Simulation summary

With r²SCAN, we obtain for Y3LuSb2Te2 (space group Cm) a theoretical density of 6.680 g/cm³, a mean distance to the closest neighbouring atom of 3.034 Å, a unit-cell parameter a of 14.47 Å, a lattice parameter b of 4.354 Å, a c-axis length of 7.536 Å and a β angle of the conventional unit cell of 99.96 °.
With r2SCAN+U, we obtain for FeO₈V₃ (space group Cm) a net spin moment of 0.00 μB/atom.
With r²SCAN, we obtain for Al₁₆Co₇Sc₆ (space group Fm3̄m) a net spin moment of 0.00 μB/atom.
With r²SCAN, we obtain for AlGaSr₆ (space group I4/mmm) an E_coh of 2.28 eV/atom and a theoretical density of 3.03 g/cm³.
With r²SCAN, we obtain for Bi₂In₃O₈ (space group C2/m) (remark: the magnetic order is undecided) a net spin moment of 0.05 μB/atom.
Calculations on Sr2BN2Br (space group R-3m) with PET-OMat-S (machine-learned potential) yield a formation energy from the elements of -1.49 eV/atom.
Calculations on As₂Cd (space group I4₁22) with HSE06 yield a calculated width of the largest electronic gap close to E_F of 0.973 eV and a calculated energy separation between the highest filled and lowest empty states of 0.973 eV. In experiments on it, the band gap is 0.99 eV (300 K, optical absorption).
Calculations on a substitutionally disordered alloy of LuₓY₁₋ₓVO₃ (x = 0.75) (space group Pnma) with r2SCAN+U yield an atomic volume of 11.0 Å³/atom.
With r²SCAN, we obtain for GeLa₂S₅ (space group P2₁/c) a Pugh ratio (K/G) of 2.08, a compressional wave velocity of 4.70 km s⁻¹, a transverse sound velocity of 2.55 km s⁻¹, a Debye velocity of 2.84 km s⁻¹, a Debye temp. of 293 K and a theoretical minimum κ_L of 0.65 W m-1 K-1.
Calculations on Bi2MgO6 (space group P42/mnm) with r²SCAN yield a S11 + S12 at 0 K of 4.64 1/TPa, an elastic compliance S13 at 0 K of -1.60 1/TPa and an elastic compliance S33 at 0 K of 4.57 1/TPa.
Calculations on Pd₃S (space group Cmcm) with r²SCAN yield an avg. on-site spring constant k of Pd of 122 N/m and an avg. on-site spring constant k of S of 171 N/m.
With HSE06, we obtain for a P dopant on an O site in melt-quenched amorphous SiO₂ (site average) (remark: this method failed its lab check; a learned potential made the glass; HSE06 spreads holes too much in silica) an ε(0/+) − E_v of 2.63 eV, an E_c − ε(0/+) of 4.86 eV, an ε(−/0) − E_v of 4.89 eV and an E_c − ε(−/0) of 2.61 eV.
With r²SCAN, we obtain for Ni5Zn2Al (space group I4/mmm) a nearest-neighbour Ni–Al distance of 2.46 Å, a distance between nearest nickel atoms of 2.46 Å and a nearest-neighbour Ni–Zn distance of 2.47 Å.
With r²SCAN, we obtain for GeMn₄O₂₄Sb₄Sr₇ (space group P1) a max. atomic moment of 3.25 μ_B, a volume magnetization μ_0M of 0.37 T and a lowest energy among non-FM spin configurations, referenced to FM of 7 meV per magnetic atom.
Calculations on PuCd3 (space group Pm-3m) with HSE06 (remark: not the ground state) yield a net spin moment of 0.00 μB/atom.
Calculations on AgCa₂F₈Ga (space group Cmmm) with r²SCAN yield a G of 20.3 GPa, a modulus of elasticity of 55.7 GPa, a Poisson's ratio of 0.38, a theoretical density of 3.87 g/cm³, a bulk modulus of 74.3 GPa and a universal anisotropy index (5G_V/G_R + K_V/K_R − 6) of 4.2.
With r²SCAN, we obtain for F₆Na₂Np (space group C2) a ΔE_hull of 6 meV atom⁻¹, an E_coh of 4.91 eV/atom, a theoretical density of 5.88 g/cm³ and a formation enthalpy with spin-orbit coupling of -3.600 eV/atom.
Calculations on Cs₃CuK₂P₂ (space group R3̄m) with r2SCAN+rVV10 yield a principal EFG component V_zz at the K site of 0.31 ×10²¹ V/m², a K-site field-gradient asymmetry parameter of 0.00, a K NQCC (absolute value) of 0.445 MHz, a highest zero-field quadrupole resonance frequency of the K nuclei of 0.222 MHz, a principal EFG component V_zz at the Cu site of -11.5 ×10²¹ V/m² and a Cu-site field-gradient asymmetry parameter of 0.00.
Calculations on CaN₄WZn₂ (space group Pmn2₁) with r²SCAN (remark: signs depend on the cell's orientation) yield an e15 of 0.05 C/m², an e24 of 0.56 C/m², an e31 of 0.33 C/m², an e32 of 0.18 C/m² and an e33 of -0.84 C/m².
With r2SCAN+rVV10, we obtain for CaCl₆MgSr (space group P3̄1c) a principal EFG component V_zz at the Sr site of 0.122 ×10²¹ V/m², a Sr-site field-gradient asymmetry parameter of 0.00, a Sr NQCC (absolute value) of 0.902 MHz, a highest zero-field quadrupole resonance frequency of the Sr nuclei of 0.150 MHz, a principal EFG component V_zz at the Ca site of 0.83 ×10²¹ V/m² and a Ca-site field-gradient asymmetry parameter of 0.00.
Calculations on C on As's site in Ga5As3Se3 (space group Pmm2) (site 1c at 0.5 0 0.25) with HSE06 yield an ε(−/0) − E_v of 0.08 eV and an E_c − ε(−/0) of 1.39 eV.
With strained cells' levels (r2SCAN, without spin-orbit coupling), we obtain for F₆PdZn (space group R3̄) an electron deformation potential of 2.4 eV.
Calculations on LaSc₂Zn (space group P4/mmm) with r²SCAN yield a N(E_F) of 0.67 per eV per atom.
Calculations on Au₂Hg₇Nb₂Pb₅S₄ (space group Pm) with r²SCAN yield a theoretical density of 10.65 g/cm³, a formation energy with respect to competing phases of 101 meV atom⁻¹, an E_coh of 2.78 eV/atom and a density of states at the Fermi level of 0.37 per eV per atom.